Computed values

We ran PBE+U on RbCoO2 (Pca2_1, No. 29) and found that its mean atomic volume is 17.5 Å³ per atom. We ran r2SCAN meta-GGA on Tl2I3Br (I4mm) (remark: without LO-TO splitting) and found that its highest phonon wavenumber at q = 0 (without LO–TO splitting) is 167 cm-1. We ran WC on zinc-blende BP (F-43m) (+2.4% biaxial strain in the (001) plane, other dimensions held) and found that its electron effective mass m* is 0.30 m_0. Experiment gives unstrained BP (zincblende, F-43m) an electron mass of 0.67 m_e (300 K). We ran r2SCAN+rVV10 on calcite-type NiCO3 and found that its maximum local moment m_max is 1.66 μ_B, its magnetization is 0.00 T and its ferromagnetic stabilization energy relative to the lowest competing magnetic order is -9 meV per magnetic atom. Experimentally, it has an ordered moment of 1.9 μB (for Ni, at 4.5 K, by neutron diffraction, on a powder).